DFT results

CaBiS2Br [C2/m], +3% biaxial strain in the (010) plane by r2SCAN meta-GGA => mean atomic volume 28.9 Å³/atom
CaNi2Ge3 [I4/mmm] by r2SCAN meta-GGA => mean atomic volume 16.7 Å³/atom
hafnium tin carbide Hf3Sn2C2 [R-3m, #166] by r2SCAN meta-GGA => mean atomic volume 17.1 Å³/atom
scandium iridium germanide Sc2IrGe2 [C2/m, #12] by r2SCAN meta-GGA => mean atomic volume 18.1 Å³/atom
nitinol austenite by DFT-LDA => mean atomic volume 12.7 Å³/atom; vs experiment: TiNi (P21/m): volume = 13.73 Å³/atom (diffraction)
P2S3 (diphosphorus trisulfide) [P21/c, #14] by r2SCAN+rVV10 => mean atomic volume 22.6 Å³/atom
CrAu5 [Cmmm] by r2SCAN meta-GGA => mean atomic volume 17.2 Å³/atom
double perovskite IrMgLa2O6 by r2SCAN meta-GGA => mean atomic volume 12.4 Å³/atom
AgGa3AsPSe2 [Pmm2], 3 + 3 superlattice by r2SCAN meta-GGA => mean atomic volume 23.2 Å³/atom
Pt-Cu-In-Ga compound Pt4Cu2InGa [I4/mmm, #139] by r2SCAN meta-GGA => mean atomic volume 14.8 Å³/atom
Nb4B2SnP [P-6m2] by WC => mean atomic volume 15.0 Å³/atom
scandium vanadium aluminum oxide Sc2VAlO6 [R3, #146] by GGA-PBEsol => mean atomic volume 10.2 Å³/atom
copper molybdenum oxide CuMoO3 [P-1, #2] by r2SCAN meta-GGA => mean atomic volume 13.3 Å³/atom
Sr-Pd-Cu compound SrPdCu4 [F-43m, #216] by r2SCAN meta-GGA => mean atomic volume 15.4 Å³/atom
FeS2 (iron disulfide) [I-42d, #122] by r2SCAN+rVV10 => mean atomic volume 20.4 Å³/atom; vs experiment: FeS2 (Pa-3): volume = 13.25 Å³/atom (diffraction)
La-Pt-Au compound LaPt3Au [Imm2, #44] by GGA-PBEsol => mean atomic volume 19.2 Å³/atom
PbB2ZrO6 [R-3], at 4 GPa by PET-OMAD-S (machine-learned potential) => mean atomic volume 11.8 Å³/atom
hafnium germanide HfGe [Pnma, #62] by PET-MAD-S 1.6 (machine-learned potential) => mean atomic volume 18.1 Å³/atom
V-Nb compound VNb [Cmmm, #65] by GGA-PBEsol => mean atomic volume 15.3 Å³/atom
scandium platinum telluride Sc6PtTe2 [P-62m, #189] by r2SCAN+SOC => mean atomic volume 22.2 Å³/atom
Ba-Pt-Cu-Au compound BaPt2Cu2Au [Cccm, #66] by HSE06 hybrid DFT => mean atomic volume 19.1 Å³/atom
CaZn2O3 [Imm2] by r2SCAN meta-GGA => mean atomic volume 13.4 Å³/atom
C12H25Cl3CuN4 [R3, #146] by r2SCAN+rVV10 => mean atomic volume 8.5 Å³/atom; vs experiment: volume = 8.82 Å³/atom (293 K, diffraction)
Pt-Ni-Zn compound Pt2NiZn [I4/mmm, #139], ferromagnetic configuration by GGA-PBEsol => mean atomic volume 13.4 Å³/atom